First-principles data

Ir3 Rh1 Ta4 (Pmmm) by DFT (r2SCAN) (remark: metallic, and in good metals electrons carry most of the heat) → B/G 2.66, longitudinal wave velocity 4.81 km/s, transverse wave speed cT 2.41 km/s, vm 2.70 km/s, Debye temperature 321 K, amorphous limit of the lattice thermal conductivity 0.85 W/m-K
Mn1 Pd12 Zr3 (P4/mmm) by DFT (r2SCAN) (remark: metallic, and in good metals electrons carry most of the heat) → B/G 2.16, longitudinal wave velocity 5.20 km/s, transverse wave speed cT 2.78 km/s, vm 3.11 km/s, Debye temperature 369 K, amorphous limit of the lattice thermal conductivity 0.95 W/m-K
Ba1 S2 Sn1 (Pm) by r²SCAN+rVV10 → B/G 1.84, longitudinal wave velocity 3.94 km/s, transverse wave speed cT 2.21 km/s, vm 2.46 km/s, Debye temperature 242 K, amorphous limit of the lattice thermal conductivity 0.51 W/m-K; vs measured: Ba1 S2 Sn1 (monoclinic, P21/c): Debye temperature = 198 K (powder, calorimetric, heat capacity)
Ca10Pt7Ge3 (P63/mcm) by DFT (r2SCAN) (remark: metallic, and in good metals electrons carry most of the heat) → B/G 2.91, longitudinal wave velocity 3.89 km/s, transverse wave speed cT 1.89 km/s, vm 2.12 km/s, Debye temperature 221 K, amorphous limit of the lattice thermal conductivity 0.52 W/m-K
Ir2 Se1 Te3 Y6 (C2/m) by r²SCAN+rVV10 (remark: metallic, and in good metals electrons carry most of the heat) → B/G 1.92, longitudinal wave velocity 4.12 km/s, transverse wave speed cT 2.28 km/s, vm 2.54 km/s, Debye temperature 253 K, amorphous limit of the lattice thermal conductivity 0.54 W/m-K
B4 Ca1 Co4 (P42/n) by DFT (r2SCAN) (remark: metallic, and in good metals electrons carry most of the heat) → B/G 1.60, longitudinal wave velocity 8.04 km/s, transverse wave speed cT 4.70 km/s, vm 5.21 km/s, Debye temperature 720 K, amorphous limit of the lattice thermal conductivity 2.1 W/m-K
In1 O8 P2 Sc1 (I-4m2) by DFT (r2SCAN) → B/G 2.17, longitudinal wave velocity 7.73 km/s, transverse wave speed cT 4.13 km/s, vm 4.62 km/s, Debye temperature 623 K, amorphous limit of the lattice thermal conductivity 1.8 W/m-K
C4H7ONICl (P-1) by r²SCAN+rVV10 → B/G 2.14, longitudinal wave velocity 2.91 km/s, transverse wave speed cT 1.56 km/s, vm 1.74 km/s, Debye temperature 229 K, amorphous limit of the lattice thermal conductivity 0.65 W/m-K
beta-antimony telluride by r²SCAN+rVV10 → B/G 2.25, longitudinal wave velocity 3.31 km/s, transverse wave speed cT 1.75 km/s, vm 1.96 km/s, Debye temperature 184 K, amorphous limit of the lattice thermal conductivity 0.38 W/m-K; vs measured: Sb2Te3 (R-3m): longitudinal speed of sound = 2.95 km/s (polycrystal, 300 K, resonant ultrasound), transverse speed of sound = 1.75 km/s (polycrystal, 300 K, resonant ultrasound), mean speed of sound = 1.85 km/s (powder, 20 K, Debye average from the Debye level in nuclear inelastic scattering), Debye temperature = 160 K
Al1 Bi2 Ga1 (I-42d) by r²SCAN+rVV10 (remark: metallic, and in good metals electrons carry most of the heat) → B/G 1.79, longitudinal wave velocity 3.43 km/s, transverse wave speed cT 1.94 km/s, vm 2.16 km/s, Debye temperature 203 K, amorphous limit of the lattice thermal conductivity 0.41 W/m-K
Fe7GaN2 (Fm-3m) by DFT (r2SCAN) (remark: metallic, and in good metals electrons carry most of the heat) → B/G 2.79, longitudinal wave velocity 6.26 km/s, transverse wave speed cT 3.08 km/s, vm 3.46 km/s, Debye temperature 464 K, amorphous limit of the lattice thermal conductivity 1.4 W/m-K
In3 Mg1 Ni1 (P21/m) by DFT (r2SCAN) (remark: metallic, and in good metals electrons carry most of the heat) → B/G 2.79, longitudinal wave velocity 3.74 km/s, transverse wave speed cT 1.84 km/s, vm 2.07 km/s, Debye temperature 224 K, amorphous limit of the lattice thermal conductivity 0.55 W/m-K
O15 Pd4 Sr7 (Pc) by DFT (r2SCAN) → B/G 2.21, longitudinal wave velocity 5.47 km/s, transverse wave speed cT 2.90 km/s, vm 3.24 km/s, Debye temperature 400 K, amorphous limit of the lattice thermal conductivity 1.1 W/m-K
NH4Zn(NH3)PO4 (P21/c) by r²SCAN+rVV10 → B/G 2.02, longitudinal wave velocity 4.85 km/s, transverse wave speed cT 2.65 km/s, vm 2.96 km/s, Debye temperature 430 K, amorphous limit of the lattice thermal conductivity 1.4 W/m-K
Mg1 Sb1 Sn1 (Cm) by r²SCAN+rVV10 (remark: metallic, and in good metals electrons carry most of the heat) → B/G 2.21, longitudinal wave velocity 3.58 km/s, transverse wave speed cT 1.90 km/s, vm 2.13 km/s, Debye temperature 200 K, amorphous limit of the lattice thermal conductivity 0.41 W/m-K
B3 Cr5 (I4/mcm) by DFT (r2SCAN) (remark: metallic, and in good metals electrons carry most of the heat) → B/G 1.44, longitudinal wave velocity 9.44 km/s, transverse wave speed cT 5.66 km/s, vm 6.26 km/s, Debye temperature 896 K, amorphous limit of the lattice thermal conductivity 2.7 W/m-K